Crystal & Space group & Case & Functional & Result & measured \\
\hline
SnCdSe2 & P3m1 & on the lattice of PbCdSe2 & GGA-PBEsol & electron band mass 0.20 mₑ & - \\
GeO2 & I4_1/amd & temperature: 300, grain: 20 & Boltzmann equation in r²SCAN & directionally averaged lattice thermal conductivity κL at room temperature from the r2SCAN phonon BTE 36.60 W/(m K); κ_lat along the lowest-conductivity axis (T = 300 K, BTE, r²SCAN) 33.11 W/(m K); κL,max/κL,min at room temperature (r2SCAN, BTE) 1.16; mean ratio of phonon line width to phonon frequency at room temperature (DFT-BTE, r2SCAN) 1.17 %; coherence fraction κC/(κP + κC) at room temperature from r2SCAN BTE calculations 0.90 %; mean phonon thermal conductivity κph at room temperature and 20 nm grain size calculated with the r2SCAN functional 10.3 W/(m K) & GeO2 (P42/mnm): thermal conductivity 52.9 W/(m K) (film, 1100 nm, along c, 300 K, time-domain thermoreflectance) \\
AgCa2LaSe4 & P2/m & mobile electrons & r²SCAN+SOC & Seebeck coefficient α for a doping density of 1e+18/cm³ at room temperature -491 μV/K; Seebeck coefficient α for a doping density of 1e+19/cm³ at room temperature -296 μV/K; Seebeck coefficient α for a doping density of 1e+20/cm³ at room temperature -124 μV/K; Seebeck coefficient α for a doping density of 1e+21/cm³ at room temperature -18 μV/K & - \\
Cu2Ga3 & P-3m1 & on the lattice of Cu2Al3 & r²SCAN & lowest optical-branch frequency at the BZ center (negative for an imaginary mode) 93.33 cm-1 & - \\
MnN3Na4 & C2/c & - & HSE & calculated E_gap 3.00 eV & - \\
Ga5IrY & P4/mmm & - & MS2 & average volume per atom 17.8 Å³/atom & - \\
CuBS2 & P21 & - & r²SCAN & average LO phonon energy 40 meV & - \\
O6PbPuSc & P-31c & - & r²SCAN & magnetic moment per atom 0.00 μB/atom & - \\
F7Na3Nb & Cm & - & r²SCAN & dNN(Nb–F) 2.01 Å; dNN(Na–F) 2.23 Å & - \\
Al2GaInS6 & C2/c & - & r²SCAN & energy separation between the two highest valence bands 0.04 eV & - \\
BrCu6O8Tl & Fm-3m & - & r²SCAN & volume-normalized absorption cross section of a small nanosphere in water (400–700 nm) 21 μm²/μm³; volume-normalized absorption cross section of a small nanosphere in water (700–1350 nm) 6.3 μm²/μm³ & - \\
MgScZr2 & P4/mmm & - & r²SCAN & mean Bader charge on scandium atoms 1.08 e; mean Bader charge on magnesium atoms 1.16 e; mean Bader charge on zirconium atoms -1.11 e & - \\
Eu3Mg5Si5 & Pnma & - & r²SCAN & magnetisation μ0M 0.86 T; Fermi-level spin polarization 40 % & - \\
BaGa2O4 & C2 & - & r²SCAN & Ba 5p electron count per atom (filled states) 5.9; DOS-weighted average of E − E_VBM over occupied Ba 5p states -10.18 eV; Ga 4s electron count per atom (filled states) 0.5; DOS-weighted average of E − E_VBM over occupied Ga 4s states -4.78 eV; Ga 4p electron count per atom (filled states) 0.8; DOS-weighted average of E − E_VBM over occupied Ga 4p states -2.61 eV & - \\
Pt2AuZn & Pmm2 & - & r²SCAN & calculated density 17.56 g/cm³; ⟨dNN⟩ 2.721 Å; lattice parameter a 2.795 Å; b 3.830 Å; unit cell dimension c 5.765 Å; mean distance between the gold site and the 12 closest atoms 2.820 Å & - \\
Ba2HfMnTe5 & Cmc2_1 & - & r²SCAN+rVV10 & E_above_hull 38 meV atom⁻¹; cohesion energy 4.38 eV per atom; calculated density 6.19 g/cm³; formation enthalpy with spin-orbit coupling -1.360 eV per atom & - \\